First-principles data

r2SCAN+rVV10 run on PBr5 (Pbcm) finished: average P Bader charge = 1.09 e, average Br Bader charge = -0.22 e
DFT (r2SCAN) run on BaGaGeH (P3m1) finished: hole effective mass mh* in the (001) plane = 0.34 mₑ, hole effective mass along c = 1.3 mₑ
r2SCAN+rVV10 run on Pmmn Cu3Sn(100) on Pm-3m FeNi3(110) finished: ideal work of separation (W_sep) = 3.49 J/m2, closest atomic contact across the interface = 2.42 angstrom, work function of Cu3Sn minus that of FeNi3 = 0.291 eV
r2SCAN+D3(BJ) run on SbSeO (C2), sheet, 3 layers finished: cleavage energy Ecl = 0.40 J/m2
DFT (r2SCAN) run on Ru5AlGe4 (P4/mmm) finished: electronic DOS at the Fermi energy = 0.19 per eV per atom
r2SCAN+U run on BaMn2Ti2O7 (Imm2) finished: density of states effective mass for electrons = 4.0 mₑ, conduction-band effective DOS at 300 K = 2e+20 cm⁻³, gap to the next-higher conduction band in the same spin channel = 0.63 eV, hole effective mass = 13 mₑ, density-of-states mass md* for holes = 20 mₑ, VB effective density of states at 300 K = 2.3e+21 cm⁻³
DFT (r2SCAN) run on HfZrO4 (P-1), at 600 K finished: median free path of the heat carriers = 14 nm, median velocity of the phonons responsible for heat conduction = 3.1 km s⁻¹, median relaxation time τ of the heat carriers = 4.3 ps
DFT (r2SCAN) run on Y3Sc (Pmm2) finished: average Y Bader charge = 0.18 e
DFT (r2SCAN) run on Sr3Si5 (Cmcm) finished: average Sr Bader charge = 1.34 e, average Si Bader charge = -0.80 e
DFT-PBEsol run on MgRh5 (P-62m) finished: formation energy from the elements = -0.08 eV atom⁻¹
DFT (r2SCAN) run on Cu3O4 (Ibam) finished: relative change in magnetic moment per unit volumetric strain, (dM/M)/(dV/V) = -0.24, bulk modulus (K) = 64.1 GPa
r2SCAN+rVV10 run on Cu3Au(111) on MgO(001) (rock salt structure) (remark: this method failed a lab check: a work of adhesion's change between two substrates) finished: separation work = 0.74 J/m2, metal–substrate work of adhesion Wa (not exceeding 2σ_metal) = 0.74 J/m2, angle of contact = 123 degrees
DFT (r2SCAN) run on Mg5NiPt4 (P4/mmm) finished: N(EF) with SOC = 0.23 per eV per atom, cohesive energy per atom with spin-orbit coupling (SOC) = 4.08 eV atom⁻¹
rev-vdW-DF2 run on WSSe (Pm), +2.25% uniaxial strain along [001] finished: theoretical band-gap energy = 1.02 eV; vs experimental value: WSSe (P3m1): optical gap 1.89 eV (film, 1 layer, 4 K, reflectance contrast and photoluminescence)
r2SCAN+U run on CoCrO4 (Cmcm), at 300 K finished: lattice thermal conductivity along the a axis within a single 100 nm grain = 7.3 W/m-K, phonon thermal conductivity in the b direction inside one 100 nm grain = 4.8 W/m-K, grain-interior phonon thermal conductivity parallel to c at 100 nm grain size = 5.4 W/m-K
r2SCAN+rVV10 run on Ag2SiS3 (P21/c) finished: degree of elongation of the equilibrium particle shape = 1.2, equilibrium crystal shape (ECS) flatness = 1.12, area fraction of the dominant facet family in the Wulff shape = 29 %, weighted surface energy γ̄ (Wulff shape) = 0.452 J/m2, formation energy of a 5 nm nanoparticle = -0.379 eV atom⁻¹, sphericity Ψ of the equilibrium particle shape = 0.91
DFT-PBEsol run on AgAuCuTaTe4 (P222) finished: polycrystalline transverse sound velocity = 1.466 km s⁻¹, Debye temperature from elastic constants = 158.7 K
DFT (r2SCAN) run on La2CoNiSi4 (Amm2) finished: bulk modulus = 111 GPa
r2SCAN shifted to the HSE06 gap run on Ba2MgB2S6 (R-3m) finished: long-wavelength refractive index = 2.21, high-frequency relative permittivity = 4.89, index of refraction at 589 nm = 2.31, Δn (long-wavelength limit) = 0.328, double refraction for 589 nm light = 0.397, photon energy at which the direct absorption coefficient reaches 1 μm⁻¹ = 3.36 eV
r2SCAN with HSE06 band edges run on wolframite-type InNbO4, substitutional vanadium impurity at the Nb site finished: emission linewidth at 300 K for hole capture by the -1 charge state = 0.62 eV
DFT (r2SCAN) run on Co2Ga2Ge (P-3m1) finished: bulk modulus = 164 GPa
AM05 run on BAlIn2N3P (Amm2) finished: formation energy from the elements = -0.34 eV atom⁻¹
hybrid DFT (HSE06) run on La3AuN3 (P4/mmm) (remark: doubtful: it includes the strain energy of another functional's geometry) finished: formation energy from the elements = -1.19 eV atom⁻¹
DFT (r2SCAN) run on Fe5B2P (I4/mcm), (101) surface, top layer a half-occupied layer of P, then Fe finished: site-projected magnetic moment of the outermost Fe atoms = 2.76 μB
hybrid DFT (HSE06) run on InGa2Al3Sb6 (P3m1), +2% biaxial strain in the (11-20) plane finished: theoretical lowest direct bandgap = 0.505 eV, strain energy Es = 8.347 meV atom⁻¹, mean in-plane stress σ∥ (positive = tensile) = 2.169 GPa
SevenNet-l3i5 (machine-learned potential) run on ZnSnO3 (R32) (remark: without LO-TO splitting) finished: highest Γ-point phonon frequency = 621 cm-1
DFT-PBEsol run on Ag3Sn4 (R-3m) finished: V/N = 22.2 Å³/atom
DFT (r2SCAN) run on La3SnC (Pm-3m) finished: electronic DOS at the Fermi energy = 0.48 per eV per atom
r2SCAN+D3 run on a-Te48.4Se33.6Sb18 (remark: a learned potential made the glass) finished: formation energy = -0.006 eV atom⁻¹
r2SCAN+rVV10 run on Ga2AlTe3 (C2/m) finished: electron effective mass parallel to the layers = 0.38 mₑ, density of states effective mass for electrons = 1.1 mₑ, conduction-band effective DOS at 300 K = 2.9e+19 cm⁻³, gap to the next-higher conduction band = 0.16 eV, hole effective mass = 0.67 mₑ, in-plane hole mass = 0.94 mₑ
r2SCAN+rVV10 run on Cs2Ce2VSe6 (C2/m) finished: convex hull distance ΔE_hull = 89 meV atom⁻¹, cohesive energy (E_coh) = 4.49 eV atom⁻¹, mass density = 4.90 g/cm^3
DFT (r2SCAN) run on Ge2SiSe6 (Ibam) finished: optical dielectric constant calculated with r2SCAN = 6.94